Calculations on Cu2CrS4 [P-42m] with r2SCAN+rVV10 yield a gap slope with pressure of 17.8 meV/GPa, a computed gap slope with log volume of -0.47 eV, a computed least direct gap slope with log volume of -0.05 eV and a hydrostatic bulk modulus of 26.6 GPa.
With r2SCAN+rVV10, we obtain for C10H15N3O2 [#13] a gap slope with pressure of -104 meV/GPa, a computed gap slope with log volume of 1.27 eV, a computed least direct gap slope with log volume of 1.27 eV and a hydrostatic bulk modulus of 12.3 GPa.
With r2SCAN, we obtain for PtGe3P2 [P1] a gap slope with pressure of 16.8 meV/GPa, a computed gap slope with log volume of -1.91 eV, a computed least direct gap slope with log volume of -3.26 eV and a hydrostatic bulk modulus of 114 GPa.
Calculations on LiPbPO4 [#33] with r2SCAN yield a gap slope with pressure of -53.2 meV/GPa, a computed gap slope with log volume of 2.63 eV, a computed least direct gap slope with log volume of 1.29 eV and a hydrostatic bulk modulus of 49.4 GPa.
With r2SCAN, we obtain for BaYZn3GaO7 [#186] a gap slope with pressure of 24.7 meV/GPa, a computed gap slope with log volume of -3.18 eV, a computed least direct gap slope with log volume of -3.18 eV and a hydrostatic bulk modulus of 129 GPa.
Calculations on Na(H2SO4)3(HSO4) [#1] with r2SCAN+rVV10 yield a gap slope with pressure of 155 meV/GPa, a computed gap slope with log volume of -3.02 eV, a computed least direct gap slope with log volume of -3.08 eV and a hydrostatic bulk modulus of 19.5 GPa.
Calculations on La(SO4)Cl [#14] with r2SCAN yield a gap slope with pressure of 54.6 meV/GPa, a computed gap slope with log volume of -2.80 eV, a computed least direct gap slope with log volume of -3.18 eV and a hydrostatic bulk modulus of 51.3 GPa.
With r2SCAN, we obtain for SrMg2WN4 [#31] a gap slope with pressure of 29.5 meV/GPa, a computed gap slope with log volume of -2.93 eV, a computed least direct gap slope with log volume of -3.81 eV and a hydrostatic bulk modulus of 99.4 GPa.
Calculations on trigallium heptachloride [#33] with r2SCAN+rVV10 yield a gap slope with pressure of -69.2 meV/GPa, a computed gap slope with log volume of 0.81 eV, a computed least direct gap slope with log volume of 0.74 eV and a hydrostatic bulk modulus of 11.7 GPa.
Calculations on K2NiWO2(PO4)2 [#92] with r2SCAN+U yield a gap slope with pressure of -10.1 meV/GPa, a computed gap slope with log volume of 0.82 eV, a computed least direct gap slope with log volume of -0.10 eV, a log moment slope with log volume of -0.04 and a hydrostatic bulk modulus of 81.1 GPa.
With r2SCAN, we obtain for Sr2Ca(BO3)2 [C2/m] a gap slope with pressure of 36.6 meV/GPa, a computed gap slope with log volume of -3.52 eV, a computed least direct gap slope with log volume of -3.63 eV and a hydrostatic bulk modulus of 96.3 GPa.
With r2SCAN, we obtain for Rb(H2SO4)(HSO4) [#14] a gap slope with pressure of 186 meV/GPa, a computed gap slope with log volume of -2.92 eV, a computed least direct gap slope with log volume of -2.97 eV and a hydrostatic bulk modulus of 15.7 GPa.
Calculations on beta-yttrium disilicate [#12] with r2SCAN yield a gap slope with pressure of 23.6 meV/GPa, a computed gap slope with log volume of -3.42 eV, a computed least direct gap slope with log volume of -3.42 eV and a hydrostatic bulk modulus of 145 GPa. Experimentally, Y2Si2O7 (γ, P21/c) has a bulk modulus of 112 GPa (ceramic).
With r2SCAN, we obtain for Ba2MgF6 [#164] a gap slope with pressure of 36.2 meV/GPa, a computed gap slope with log volume of -2.87 eV, a computed least direct gap slope with log volume of -3.84 eV and a hydrostatic bulk modulus of 79.5 GPa.
Calculations on YScV2O8 [I-4m2] with r2SCAN yield a gap slope with pressure of 7.3 meV/GPa, a computed gap slope with log volume of -1.08 eV, a computed least direct gap slope with log volume of -1.08 eV and a hydrostatic bulk modulus of 147 GPa.
Calculations on CaBi2S4 [#166] with r2SCAN+rVV10 yield a gap slope with pressure of -123 meV/GPa, a computed gap slope with log volume of 4.37 eV, a computed least direct gap slope with log volume of 4.37 eV and a hydrostatic bulk modulus of 35.5 GPa.
Calculations on AgCuZnSiTe4 [#82] with r2SCAN+rVV10 yield a gap slope with pressure of 48.6 meV/GPa, a computed gap slope with log volume of -2.68 eV, a computed least direct gap slope with log volume of -2.68 eV and a hydrostatic bulk modulus of 55.0 GPa.
Calculations on Ti11O18 [#1] with r2SCAN+U yield a gap slope with pressure of -23.4 meV/GPa, a computed gap slope with log volume of 4.00 eV, a log moment slope with log volume of 0.78 and a hydrostatic bulk modulus of 171 GPa.
Calculations on hydrogen bromide phase III with r2SCAN+rVV10 yield a gap slope with pressure of -16.7 meV/GPa, a computed gap slope with log volume of 0.12 eV, a computed least direct gap slope with log volume of 0.12 eV and a hydrostatic bulk modulus of 7.4 GPa.
With r2SCAN+U+rVV10, we obtain for (NH4)2V3O8 [P4bm] a gap slope with pressure of -21.6 meV/GPa, a computed gap slope with log volume of 0.71 eV, a computed least direct gap slope with log volume of 0.74 eV, a log moment slope with log volume of 0.07 and a hydrostatic bulk modulus of 32.9 GPa.
Calculations on cubic calcium titanate [#221] with r2SCAN yield a gap slope with pressure of 10.9 meV/GPa, a computed gap slope with log volume of -2.13 eV, a computed least direct gap slope with log volume of -1.58 eV and a hydrostatic bulk modulus of 195 GPa. Experiment gives CaTiO3 (Pnma) a bulk modulus of 180.6 GPa (X-ray diffraction in a diamond-anvil cell).
With r2SCAN, we obtain for calcium thiosilicate [#62] a gap slope with pressure of 2.0 meV/GPa, a computed gap slope with log volume of -0.09 eV, a computed least direct gap slope with log volume of -0.09 eV and a hydrostatic bulk modulus of 45.2 GPa.
With r2SCAN, we obtain for TiFeRhAl [#216] a gap slope with pressure of 3.1 meV/GPa, a computed gap slope with log volume of -0.66 eV, a computed least direct gap slope with log volume of -0.79 eV and a hydrostatic bulk modulus of 212 GPa.
With r2SCAN+rVV10, we obtain for C24H32CuN8O4S2 [#2] a gap slope with pressure of 55.5 meV/GPa, a computed gap slope with log volume of -0.87 eV, a computed least direct gap slope with log volume of -0.56 eV and a hydrostatic bulk modulus of 15.6 GPa.